First-principles data

- TiMn3 (Cm): DFT (r2SCAN) atomic volume 14 Å^3/atom
- CeNiPuO6 (P-31c): r2SCAN+U shifted to the HSE06 gap computed absorption onset relative to the band gap 0.05 eV, direct absorption onset at α = 10 μm⁻¹ 2.99 eV, direct absorption coefficient at 589 nm 0.00 per μm, η_max of an ideal 0.5 μm thick solar cell (direct transitions only) 13.5 %
- InGaB2N4 (I-42m), at 3 GPa: hybrid DFT (HSE06) computed lowest direct bandgap 3.367 eV
- amorphous hafnium silicon oxynitride (Hf0.77Si0.23O1.24N0.507): r2SCAN+rVV10 (remark: a learned potential made the glass) high-frequency dielectric constant ε_∞ 4.74, zero-frequency dielectric constant 19.1
- ErMg (110) [Pm-3m] on a Co2AlSi2 (11-20) [P-3m1] substrate: r2SCAN+rVV10 ideal work of separation 2.99 J/m^2, smallest cross-interface atomic separation 2.46 Å, work function of ErMg minus that of Co2AlSi2 -1.24 eV
- LuNiAl (P-62m), (11-20) surface, no spin: DFT (r2SCAN) surface formation energy 1.6 J/m^2
- BaZrO3 (100) [Pm-3m] on a Ba2PbO4 (001) [I4/mmm] substrate: r2SCAN+rVV10 ideal work of separation 2.69 J/m^2, smallest cross-interface atomic separation 2.06 Å, interface dipole barrier 1.32 eV
- Pd2PtZn8 (C2/m): DFT (r2SCAN) orbital-resolved DOS at E_F for Pd 4d (eV⁻¹ per Pd atom) 0.16, orbital-resolved DOS at E_F for Pt 5d (eV⁻¹ per Pt atom) 0.22, orbital-resolved DOS at E_F for Zn 3d (eV⁻¹ per Zn atom) 0.006
- wurtzite ZnO (P63mc), Li on Zn's site: the study of a defect (r2SCAN, against HSE06's band edges, with one trapped carrier's self-interaction removed) E_form (mid-gap Fermi level, growth conditions favoring the defect) 0.76 eV
- I6PbTh (P-31c, trigonal): r2SCAN + spin-orbit coupling SOC-corrected r2SCAN band gap 2.09 eV
- ordered TaMo0.5W2.5 (P-4m2, tetragonal): DFT-PBEsol electronic DOS in a window of about ±0.2 eV centered on the Fermi energy 0.389 states/eV per atom, G_VRH 125.7 GPa, Hill Young's modulus E_H 329.4 GPa, C11 455.6 GPa, C12 222.3 GPa, C13 188.5 GPa
- Ag2In2S6Si (Cc, monoclinic): DFT (r2SCAN) electric field gradient V_zz at Si 0.49 ×10²¹ V/m², asymmetry parameter of the electric field gradient at Si 0.84
- Ta5Ga3B (P63/mcm): DFT (r2SCAN) elongation of the equilibrium morphology 1.12, equilibrium crystal shape (ECS) flatness 1, relative area of the most exposed facet family in the Wulff construction 43 %, weighted surface energy of the Wulff shape 2.521 J/m^2, formation energy of a 5-nanometer particle -0.197 eV atom⁻¹, particle sphericity from the Wulff construction 0.96
- Ca2Ag3InGe4 (P-4m2): DFT (r2SCAN) magnitude of e²qQ/h at the In site 79.9 MHz, highest nuclear quadrupole resonance frequency of indium 13.3 MHz
- AsHoSe (Pnma, orthorhombic), 600 K: DFT (r2SCAN) median heat-carrier speed in the most thermally conductive direction 1.6 km/s, median phonon lifetime (heat-carrying modes, κ_max direction) 4.2 ps
- ordered In1.5Ga0.5O3 (Cmc21, orthorhombic): DFT (r2SCAN) formation energy -1.8 eV atom⁻¹
- NiPt2Ru2 (I4/mmm, tetragonal): DFT (r2SCAN) ε_1 at 633 nm -25, optical dielectric constant (imaginary part, 633 nm) 40
- Ga2In3Sr3 (Cmcm, orthorhombic): DFT (r2SCAN) K_0 39 GPa
- Sr2AuZn (Amm2): PET-MAD-S 1.6 (machine-learned potential) lowest optical phonon frequency at Γ (imaginary shown as negative) 78.06 cm⁻¹
- Ac5U2S12 (C2/m): r2SCAN+rVV10 electronic density of states at the Fermi level N(E_F) 0.075 per eV per atom
- stibivanite (O5Sb2V) (C2/c, monoclinic), 600 K: r2SCAN+U third-order anharmonic force in classically sampled thermal configurations as a percent of the harmonic force 22, 4ph percentage of the scattering rate of heat-carrying modes 28, percentage contribution of tunneling to thermal conductivity 27
- PbS (lead(II) sulfide) (I4/mmm, tetragonal): r2SCAN+rVV10 (remark: without LO-TO splitting) highest Γ-point phonon frequency 236 cm⁻¹; vs measured: PbS (Fm-3m): highest zone-centre phonon = 65 cm⁻¹ (at 300 K)
- Mn5Fe (Cmmm): DFT (r2SCAN) max. phonon frequency 283 cm⁻¹, mean phonon frequency 187 cm⁻¹, first-moment Debye temperature 359 K, largest phonon band gap 0 cm⁻¹, vibrational energy at 0 K 34.8 meV per atom, constant-volume specific heat capacity at 298 K 0.421 J/(g K)
- YScPt2 (P4/mmm): DFT-PBEsol (remark: without LO-TO splitting) highest Γ-point phonon frequency 258 cm⁻¹